First-principles data

* potassium gold iodide (KAuI6) in P-1: r2SCAN+rVV10 shifted to the HSE06 gap theoretical absorption edge offset above Eg 0.36 eV, direct absorption edge (α = 10 μm⁻¹) 1.90 eV, direct absorption coefficient at 589 nm 20 per μm, ideal solar cell efficiency η (thickness L = 0.5 μm, direct absorption) 21.7 %
* LaPd4In3 intermetallic in R-3m: r²SCAN formation energy per atom -0.68 eV per atom
* calcium niobium oxide (Ca9Nb7O24) in R-3, (11-20) face: GGA-PBEsol surface formation energy 1.28 J/m2
* zinc niobium vanadium oxide (ZnNbVO6) in Cm: rSCAN theoretical bandgap 2.74 eV
* shandite-type Co3InSnS2, (01-12) face, terminated by S over 2 Co, from the bulk band edges: HSE surface electron affinity χ 4.98 eV
* film of NaMgF3(001) (Pnma) on La2Zr2O7(110) (Fd-3m): r2SCAN+rVV10 separation work 0.758 J/m2, shortest nearest-neighbour distance across the interface 2.09 angstrom, interface dipole potential step ΔV 0.374 eV
* InSbSe in Cm, vacant antimony site, 2a position with (x, y, z) = (0.68, 0, 0.56): DD-RSH-CAM (+/0) level relative to the valence band maximum 0.29 eV, (+/0) level's depth below the conduction band minimum 1.48 eV, (0/-) level relative to the valence band maximum 1.10 eV, (0/-) level's depth below the conduction band minimum 0.67 eV
* Li4Ca3Si2N6 in C2/c: an estimate of Ce³⁺'s light (PBEsol ΔSCF and a learned potential's force constants, scaled to measurement) estimated Eem (Ce³⁺, 5d→4f) 1.52 eV
* ErPdPb intermetallic in P-62m: r²SCAN formation energy per atom -0.81 eV per atom
* CuAgGa2 in R3m: r²SCAN bare intraband plasma frequency ħω_p 8.40 eV, minimum unscreened plasma energy over polarizations 7.72 eV, lowest plasmon energy ħω_pl 12.80 eV, Q_LSP (−ε′/ε″) at 633 nm 1.2, percentage of solar radiation absorbed by an opaque slab 19 %, visible light transmission (VLT) through a 10 nm film 19 %
* iron germanide (Fe5Ge) in P-3m1: GGA-PBEsol formation energy per atom -0.11 eV per atom
* KCmS4 in P4/nbm: r2SCAN shifted to the HSE06 gap ordinary refractive index at 589 nm 2.64, nc(589 nm) 2.22
* tantalum silicide (Ta2Si) in I4/mmm: HSE theoretical bandgap 0.00 eV; vs measured: Ta2Si (I4/mcm): band gap 0 eV (metallic, no gap)
* Pt9AuSn2 intermetallic in P4/mmm: v2-sregTM DOS within ~0.4 eV of EF 0.781 states/eV per atom
* ordered Mg0.25Hg0.75S0.5Te0.5 in Pm: optB88-vdW theoretical bandgap 0.00 eV
* ZrIrBi intermetallic in F-43m: r²SCAN net magnetic moment μ 0.00 μB/atom
* Li4RaSb2 in R-3m, +1% biaxial strain in the (0001) plane: r²SCAN lowest optical-branch frequency at the BZ center (negative for an imaginary mode) 59.72 cm-1
* strontium silver indium fluoride (SrAg2InF8) in P-1: r²SCAN (remark: has imaginary modes; without LO-TO splitting) highest optical phonon frequency at Γ 459 cm-1
* film of PtSi(011) (Pnma) on CdS(10-10) (P6_3mc): r2SCAN+rVV10 (remark: this method failed a lab check: work of separation) separation work 1.02 J/m2
* TiN deposited on CdS(0001): r2SCAN with HSE06 band edges (remark: this method failed a lab check: a barrier's change between two contacts on one III–V crystal; this method failed a lab check: a barrier's change between two nitrides or other such compounds on Si or Ge) electron barrier height 0.167 eV, hole barrier height 2.00 eV
* V3Se4Te2 in P3m1, spin-unpolarized: GAM (remark: doubtful: it includes the strain energy of another functional's geometry) energy relative to the ferromagnetically initialized configuration 126.0 meV per V atom
* Ag2HgGeTe4 in I-4, conduction-band electrons: HSE06 + spin-orbit coupling S (300 K, doping 1e+18 cm⁻³) -134 μV K⁻¹, S (300 K, doping 1e+19 cm⁻³) -48 μV K⁻¹, S (300 K, doping 1e+20 cm⁻³) -56 μV K⁻¹
* Cu2SiTe3 in Cc: r2SCAN and r2SCAN+rVV10 ωLO,max 366 cm-1
* beta-HfNCl: r²SCAN lowest optical-branch frequency at the BZ center (negative for an imaginary mode) 107.8 cm-1, κl,avg (300 K) 11.47 W/m·K, lattice contribution to the thermal conductivity normal to the c axis at 300 K 16.94 W/m·K, c-axis lattice thermal conductivity at 300 K 0.515 W/m·K, average lattice thermal conductivity of the isotopically pure crystal at 300 K 11.93 W/m·K
* EuBi2O4I in P4/mmm, temp. 300 K: r²SCAN phonon frequency at which cumulative κ_lat reaches 50% of the total 65 cm-1, phonon frequency at which cumulative κ_lat reaches 90% of the total 280 cm-1
* holmium chromium oxide (HoCrO4) in I4_122: r2SCAN+U magnitude of CQ(O) 2.62 MHz, O NQR frequency ν_NQR (highest line) 0.695 MHz
* nickel indium tantalum selenide (NiInTaSe3) in P2_1/m: HSE theoretical bandgap 0.00 eV
* CuInTe2(110) (I-42d) deposited on GaSb(110) (F-43m): r2SCAN+rVV10 Ev(film) - Ev(substrate) -0.15 eV
* TaRu3 intermetallic in Pm-3m, (221) face: r²SCAN surface formation energy 2.78 J/m2
* magnesium nickel oxide (Mg6NiO8) in Fm-3m, (100) face, spin-unpolarized: r²SCAN surface formation energy 1.18 J/m2
* 4H-Ge, conduction-band electrons: r2SCAN + spin-orbit coupling (remark: The undoped crystal's own electrons and holes change the coefficient by 10 μV/K or more up to 10¹⁹ per cm³ at 600 K and up to 10¹⁹ at 900 K, and the second set's often at heavier doping and lower temperature too. Those values hang on the gap, and on giving electrons and holes the same relaxation time. r2SCAN usually makes a gap too narrow) largest ratio of power factor to scattering time at 300 K with a thermopower of at least 100 μV/K in magnitude 3.8 ×10¹⁰ W/(m K² s)
* Tl(0001)/N-terminated ε-Fe2N-structured Ta2N(11−21) stack: r2SCAN+rVV10 ideal work of separation (W_sep) 0.980 J/m2, work of adhesion Wad (at most 2γ_metal) 0.938 J/m2, Young–Dupré contact angle 0 °, equilibrium interface separation deq 2.02 angstrom